Calculated properties

With r2SCAN meta-GGA, we obtain for Hg$_{3}$O$_{2}$Cl$_{2}$ (#199) a volume of 23 Å³ per atom. Measurements on Hg3O2Cl2 (P21/c) find a volume of 19.73 Å³/atom (diffraction).
With GGA-PBE, we obtain for wurtzite ZnS (P63mc) (-1% uniaxial strain along [0001]) a volume of 20 Å³ per atom. In experiments on unstrained ZnS (P63mc), the volume is 19.81 Å³/atom (diffraction).
Calculations on Ga2S3 (Cm) (no spin) with r2SCAN+rVV10 yield a volume of 19 Å³ per atom. Experimentally, Ga2S3 (Cc) has a volume of 21.34 Å³/atom (294 K, diffraction).
With r2SCAN meta-GGA, we obtain for Ga$_{3}$InN (#221) a volume of 17 Å³ per atom.
With PET-OMat-S (machine-learned potential), we obtain for NaSbF6 (Fm-3m) (at 10 GPa) a volume of 15 Å³ per atom. Experimentally, NaSbF6 (Fm-3m) at ambient pressure has a volume of 17.13 Å³/atom (diffraction).
With PBE+D3, we obtain for AgGa (#187) a volume of 17 Å³ per atom. In experiments on AgGa (Pm-3m), the volume is 15.94 Å³/atom (diffraction).
With r2SCAN+rVV10, we obtain for Na$_{4}$TiS$_{4}$ (#114) a volume of 22 Å³ per atom.
Calculations on Ba4O2TeSe (P4mm) with r2SCAN+rVV10 yield a volume of 30 Å³ per atom.
Calculations on ZrSiO4 (I41/amd) with r2SCAN+rVV10 yield a volume of 11 Å³ per atom. Experiment gives it a volume of 10.99 Å³/atom (diffraction).
Calculations on RbLiLu$_{2}$S$_{4}$ (#166) with r2SCAN+rVV10 yield a volume of 22 Å³ per atom.
Calculations on CsZn2AlS4 (Ima2, #46) with GGA-PBE yield a volume of 30 Å³ per atom.
Calculations on Y$_{6}$FeSb$_{2}$ (#25) with r2SCAN+rVV10 yield a volume of 27 Å³ per atom. When Y6FeSb2 (P-62m) is measured, the volume is 26.85 Å³/atom (diffraction).
Calculations on MgAl2O4 spinel (Fd-3m) (at 4.5 GPa) with GGA-PBEsol yield a volume of 9 Å³ per atom. Measurements on MgAl2O4 (Fd-3m) at ambient pressure find a volume of 9.87 Å³/atom (diffraction).
With GGA-PBEsol, we obtain for HgGa$_{2}$ (#225) a volume of 22 Å³ per atom.
Calculations on Al$_{2}$TeS$_{2}$ (#44) with r2SCAN+rVV10 yield a volume of 25 Å³ per atom.
Calculations on C40 NbSi2 (P6422) with PET-OMAD-S (machine-learned potential) yield a volume of 14 Å³ per atom. Measurements on it find a volume of 14.60 Å³/atom (diffraction).
With r2SCAN meta-GGA, we obtain for RbMo2O6 (Cmmm, #65) a volume of 15 Å³ per atom.
Calculations on Li$_{10}$Ti$_{3}$Si$_{2}$O$_{15}$ (#36) with r2SCAN meta-GGA yield a volume of 10 Å³ per atom.
With r2SCAN+U, we obtain for Li$_{5}$Cu$_{3}$Co$_{2}$O$_{10}$ (#166) a volume of 8 Å³ per atom.
With r2SCAN+rVV10, we obtain for Li$_{2}$PtN$_{2}$ (#164) a volume of 9 Å³ per atom.
With r2SCAN meta-GGA, we obtain for CaMg2(SO4)3 (P63/m) a volume of 12 Å³ per atom.
Calculations on CsGa$_{3}$As$_{2}$S$_{2}$ (#119) with r2SCAN+rVV10 yield a volume of 24 Å³ per atom.
With r2SCAN meta-GGA, we obtain for CdIn$_{2}$ (#225) a volume of 27 Å³ per atom.
Calculations on Fe$_{5}$Rh$_{7}$Sn$_{4}$ (#23) with GGA-PBE yield a volume of 15 Å³ per atom.
Calculations on ZrSb (#225) with DFT-LDA yield a volume of 24 Å³ per atom.
With r2SCAN meta-GGA, we obtain for Ba$_{2}$NdGaO$_{5}$ (#4) a volume of 17 Å³ per atom.
With SevenNet-0 (machine-learned potential), we obtain for InN (indium nitride) (#216) a volume of 16 Å³ per atom. Measurements on InN (P63mc) find a volume of 15.39 Å³/atom (diffraction).
Calculations on columbite-type calcium metaniobate with r2SCAN+rVV10 yield a volume of 12 Å³ per atom. In the lab, it shows a volume of 12.41 Å³/atom (diffraction).
Calculations on V2AlC MAX phase (P63/mmc) (at 3 GPa) with PET-MAD-S 1.6 (machine-learned potential) yield a volume of 12 Å³ per atom.
Calculations on SrFeScO$_{4}$ (#12) with r2SCAN+U+rVV10 yield a volume of 12 Å³ per atom.
Calculations on InF$_{3}$ (indium fluoride) (#167) with r2SCAN+U yield a volume of 15 Å³ per atom. Measurements on it find a volume of 15.19 Å³/atom (diffraction).
With r2SCAN+rVV10, we obtain for KSr$_{3}$H$_{3}$I$_{4}$ (#25) a volume of 29 Å³ per atom.